{"formula": "Ba2MnSe3 (Pnma, Z = 4, diffraction)", "source": "lab-measured", "volume of the conventional unit cell [Å³]": 724.4}